{"formula": "NiZn2Si", "sg": "I-4m2", "case": "on the lattice of NiCu2Si", "xc": "PET-OMat-S (machine-learned potential)", "remark": "without LO-TO splitting", "highest-frequency Γ mode without LO–TO splitting [cm⁻¹]": 318}
{"formula": "trigonal InAl₂P₂As", "sg": "P3m1, trigonal", "xc": "GGA-PBEsol", "remark": "without LO-TO splitting", "highest-frequency Γ mode without LO–TO splitting [cm⁻¹]": 417}
{"formula": "rhombohedral alite (Ca₃SiO₅)", "case": "biaxial ε∥ = -1.2%, (10-10) plane", "xc": "GGA-PBEsol", "remark": "without LO-TO splitting", "highest-frequency Γ mode without LO–TO splitting [cm⁻¹]": 960}
{"formula": "orthorhombic Cd₄SnS₅", "sg": "Imm2, orthorhombic", "xc": "GGA-PBEsol", "remark": "without LO-TO splitting", "highest-frequency Γ mode without LO–TO splitting [cm⁻¹]": 285}
{"formula": "Ga5Al2P3Sb4", "sg": "R3m", "case": "+3% biaxial strain in the (0001) plane", "xc": "r²SCAN", "remark": "without LO-TO splitting", "highest-frequency Γ mode without LO–TO splitting [cm⁻¹]": 433}
{"formula": "orthorhombic Sc₃As₂Se", "sg": "Immm, orthorhombic", "xc": "r²SCAN", "remark": "without LO-TO splitting", "highest-frequency Γ mode without LO–TO splitting [cm⁻¹]": 254}
{"formula": "stannite Cu₂ZnSiTe₄", "case": "biaxial ε∥ = -2.4%, (100) plane", "xc": "PET-OMat-S+D3(BJ) (machine-learned potential)", "remark": "without LO-TO splitting", "highest-frequency Γ mode without LO–TO splitting [cm⁻¹]": 360}
{"formula": "CaGa2P2", "sg": "P63/mmc", "xc": "r²SCAN", "remark": "without LO-TO splitting", "highest-frequency Γ mode without LO–TO splitting [cm⁻¹]": 333}
{"formula": "tetragonal CdGa₂Se₄", "sg": "P-42m, tetragonal", "experimental value": "CdGa2Se4 (I-4): highest zone-centre phonon = 257 cm⁻¹ (single crystal, room-temperature Raman)", "xc": "r²SCAN", "remark": "without LO-TO splitting", "highest-frequency Γ mode without LO–TO splitting [cm⁻¹]": 268}
{"formula": "GaAl4N5", "sg": "Immm", "case": "at 9 GPa", "xc": "r²SCAN", "remark": "without LO-TO splitting", "highest-frequency Γ mode without LO–TO splitting [cm⁻¹]": 830}
{"formula": "orthorhombic ordered Hg₀.₂Zn₀.₈S₀.₆Se₀.₄", "sg": "Imm2, orthorhombic", "xc": "Stillinger-Weber (force field)", "remark": "without LO-TO splitting", "highest-frequency Γ mode without LO–TO splitting [cm⁻¹]": 448}
{"formula": "tetragonal NaF", "sg": "I4/mmm, tetragonal", "experimental value": "NaF (Fm-3m): highest zone-centre phonon = 250.5 cm⁻¹", "xc": "r²SCAN+rVV10", "remark": "doubtful: two programs disagree under rVV10; without LO-TO splitting", "highest-frequency Γ mode without LO–TO splitting [cm⁻¹]": 321}
{"formula": "monoclinic Sr₂AuRhO₆", "sg": "C2/m, monoclinic", "xc": "r²SCAN", "remark": "has imaginary modes; without LO-TO splitting", "highest-frequency Γ mode without LO–TO splitting [cm⁻¹]": 694}
{"formula": "alpha-Cu₂As₂O₇", "xc": "r²SCAN", "remark": "without LO-TO splitting", "highest-frequency Γ mode without LO–TO splitting [cm⁻¹]": 934}
{"formula": "Ba3PtAu2Sb3", "sg": "R32", "xc": "HSE", "remark": "without LO-TO splitting", "highest-frequency Γ mode without LO–TO splitting [cm⁻¹]": 174}
{"formula": "orthorhombic SrAg₂SnS₄", "sg": "I222, orthorhombic", "xc": "r²SCAN", "remark": "without LO-TO splitting", "highest-frequency Γ mode without LO–TO splitting [cm⁻¹]": 353}
{"formula": "In5Al3P8", "sg": "Cm", "xc": "GFN1-xTB (tight binding)", "remark": "without LO-TO splitting", "highest-frequency Γ mode without LO–TO splitting [cm⁻¹]": 404}
{"formula": "orthorhombic RbCoF₃", "sg": "Cmcm, orthorhombic", "experimental value": "RbCoF3 (Pm-3m): highest zone-centre phonon = 372.6 cm⁻¹ (infrared reflectivity fit)", "xc": "r²SCAN+U", "remark": "without LO-TO splitting", "highest-frequency Γ mode without LO–TO splitting [cm⁻¹]": 520}
{"formula": "tetragonal InSn", "sg": "P4/mmm, tetragonal", "xc": "GGA-PBEsol", "remark": "without LO-TO splitting", "highest-frequency Γ mode without LO–TO splitting [cm⁻¹]": 96}
{"formula": "tetragonal RhPd₅", "sg": "P4/mmm, tetragonal", "case": "biaxial ε∥ = -3%, (100) plane", "xc": "GGA-PBEsol", "remark": "without LO-TO splitting", "highest-frequency Γ mode without LO–TO splitting [cm⁻¹]": 248}
{"formula": "Ge2ON2", "sg": "Cmc21", "xc": "r²SCAN", "remark": "without LO-TO splitting", "highest-frequency Γ mode without LO–TO splitting [cm⁻¹]": 913}
{"formula": "PbIF", "sg": "P4/nmm", "xc": "r²SCAN+rVV10", "remark": "without LO-TO splitting", "highest-frequency Γ mode without LO–TO splitting [cm⁻¹]": 271}
{"formula": "monoclinic Ba₂InTe₄", "sg": "P2₁/m, monoclinic", "xc": "PET-OMAD-S (machine-learned potential)", "remark": "without LO-TO splitting", "highest-frequency Γ mode without LO–TO splitting [cm⁻¹]": 188}
{"formula": "trigonal KMgBiBr₆", "sg": "P312, trigonal", "xc": "HSE", "remark": "without LO-TO splitting", "highest-frequency Γ mode without LO–TO splitting [cm⁻¹]": 231}